{"formula": "ScNi2Si3", "sg": "I4/mmm", "xc": "r2SCAN", "shear modulus μ [GPa]": 83, "Young's modulus [GPa]": 211}
{"formula": "orthorhombic AlCuPt", "sg": "Imm2", "xc": "LDA", "lowest zone-centre optic mode frequency (negative when imaginary) [1/cm]": 124.8}
{"formula": "orthorhombic CsB3O5", "sg": "P212121", "case": "gap: HSE06, wavelength: 589, thickness: 500", "xc": "r2SCAN with independent particles and HSE06's gap, at 589 nm", "refractive index at 589 nm (for photon energies below the direct gap)": 1.58, "Δn at 589 nm (for hν < direct Eg)": 0.039}
{"formula": "rhombohedral LuKS2", "sg": "R-3m", "xc": "HSE06", "calculated bandgap energy [eV]": 3.27, "lab value": "optical gap 4.03 eV (at room temperature, by photoluminescence excitation, on Eu-doped single-crystalline platelets)"}